Be₆BPO₄N₄ (Pnma, No. 62) was studied in r²SCAN+rVV10, where its V/N equals 7 Å³/atom.
Within WC, Ag₂SrSnCl₆ (R3, No. 146) is found to have a V/N of 27 Å³/atom.
Experimentally, LiYbPb (P-6m2) has a volume of 25.42 Å³/atom (293 K, diffraction). Within r2SCAN, LiYbPb (P6̄m2, No. 187) is found to have a V/N of 25 Å³/atom.
Experimentally, C4H5N3O5 (P-1) at ambient pressure has a volume of 9.84 Å³/atom (170 K, diffraction). C₄H₅N₃O₅ (P1̄, No. 2) (under 1 GPa pressure) was studied in rVV10, where its V/N equals 9 Å³/atom.